Calculated properties

formula & symmetry & system & theory & result & measured \\
\hline
cubic YInF$_6$ & Fm$\bar{3}$m & small electron polaron & DFT (r2SCAN) & trapping energy 0.92 eV; depth of the level below the bottom of the conduction band 2.86 eV; lattice distortion energy 1.94 eV & - \\
(1 0 2)-oriented tetragonal CaHfPt$_2$ surface & P4/mmm & Pt-terminated, with CaHf beneath & DFT (r2SCAN) & outward displacement of the outermost Pt atoms relative to the slab centre -0.36 Å & - \\
TaNbSi2As2 & P4mm & - & DFT (r2SCAN) & Si–Si nearest-neighbor distance 2.48 Å; shortest Ta–Si distance 2.66 Å; shortest Nb–Si distance 2.67 Å; shortest Nb–As distance 2.69 Å; shortest Ta–As distance 2.69 Å & - \\
cubic HfO$_2$(111)/orthorhombic LaOS(110) heterointerface & - & - & r2SCAN+rVV10 with HSE06 band edges & E$_v$(HfO$_2$) - E$_v$(LaOS) -3.04 eV; E$_c$(HfO$_2$) - E$_c$(LaOS) -0.12 eV & - \\
triclinic C$_{13}$H$_{11}$IN$_2$O$_4$S & P$\bar{1}$ & - & r2SCAN+rVV10 & atomic volume 10.8 Å³/atom & - \\
monoclinic SrZn$_2$Br$_6$ & C2/c & - & r2SCAN+rVV10 & hull distance 47 meV/atom; atomisation energy per atom 3.01 eV atom⁻¹; ρ 4.06 g/cm3 & - \\
tetragonal Pt$_2$Si & P4/nmm & - & DFT (PBEsol) & atomic volume 14.8 Å³/atom & Pt2Si (I4/mmm): volume = 15.49 Å³/atom (diffraction) \\
tetragonal Ba$_2$AuZn$_4$Ga$_3$ & P$\bar{4}$m2 & - & DFT (r2SCAN) & ρλ along the worst axis 34.4 ×10⁻¹⁶ Ω m² & - \\
trigonal Zr$_3$SSe$_5$ & P3m1 & - & r2SCAN+D3(BJ) & lowest optical-branch frequency at the BZ center (negative for an imaginary mode) 21.33 cm-1 & - \\
BaPo & Fm-3m & - & r2SCAN+rVV10 & atomic volume 45.6 Å³/atom & - \\
orthorhombic SeOCl$_2$ & Pca2$_1$ & - & rev-vdW-DF2 & effective mass of electrons 1.45 m_0 & - \\
Sr2Zn2GeSi & P-6m2 & - & DFT (r2SCAN) & imaginary dielectric function ε$_2$ (interband only) at 3 eV 8.1; imaginary dielectric function ε$_2$ (interband only) at 5 eV 6.3 & - \\